| crystal | symmetry | system | functional | cell volume per atom [Å^3/atom] | measured |
|---|---|---|---|---|---|
| face-centered cubic Pd | - | - | PET-MAD-S 1.6 (machine-learned potential) | 14.9 | volume 14.71 Å³/atom (diffraction) |
| GaSn7 | P-43m | - | r2SCAN meta-GGA | 33.6 | - |
| tetragonal CaC2 | - | at 5 gigapascals | r2SCAN meta-GGA | 14.9 | CaC2 (P-1) at ambient pressure: volume 16.32 Å³/atom (diffraction) |
| OsSbP | Pmn21 | - | vdW-DF3-opt2 | 18.1 | - |